First-principles data

formula, symmetry, case, measured, theory, result
NbAu2, P6/mmm, -, "a = 4.63, c = 2.73 Å (diffraction)", r2SCAN0, lattice parameter along the a axis 4.650 Å; c 2.708 Å
In2BP3O12, P63/m, -, "a = 8.17, c = 7.737 Å (293 K, diffraction)", PBEsol, lattice parameter along the a axis 8.225 Å; c 7.806 Å
C₁₀H₆Ga₂F₄N₄, "C2/m, No. 12", -1.5% uniaxial strain along [001], -, r2SCAN+D3(BJ), lattice parameter along the a axis 10.71 Å; lattice parameter b 9.345 Å; c 6.132 Å; density 2.170 g cm⁻³; mean nearest-neighbor separation 1.308 Å; smallest first-neighbour distance of fluorine 1.761 Å
L12 trinickel aluminide, -, -, a = 3.568 Å, PBE+D3, lattice parameter along the a axis 3.524 Å
tantalum tungsten molybdenum selenide (TaW₂MoSe₈), "Imm2, No. 44", -, -, r2SCAN+D3(BJ), lattice parameter along the a axis 3.342 Å; lattice parameter b 25.85 Å; c 5.791 Å; density 8.472 g cm⁻³; mean nearest-neighbor separation 2.540 Å
manganese gallium germanide (MnGaGe), "P4/nmm, No. 129", no spin, "MnGaGe (P4/nmm): a = 3.966, c = 5.885 Å", r2SCAN, lattice parameter along the a axis 3.982 Å; c 5.493 Å; density 7.523 g cm⁻³; mean nearest-neighbor separation 2.469 Å
titanium niobium vanadium nitride (TiNbV₂N₄), "P4/mmm, No. 123", -, -, r2SCAN, lattice parameter along the a axis 2.995 Å; c 8.448 Å; density 6.546 g cm⁻³; mean nearest-neighbor separation 2.082 Å; smallest first-neighbour distance of titanium 2.071 Å; maximum first-shell Ti–neighbour separation r_max 2.118 Å
Bi2O2Te, I4/mmm, +1.6% biaxial strain in the (110) plane, "unstrained Bi2O2Te (tetragonal layered, I4/mmm): a = 3.98, c = 12.7 Å", r2SCAN, lattice parameter along the a axis 4.002 Å; c 13.00 Å; density 9.217 g cm⁻³; mean nearest-neighbor separation 2.569 Å; smallest first-neighbour distance of oxygen 2.349 Å; maximum first-shell O–neighbour separation r_max 2.349 Å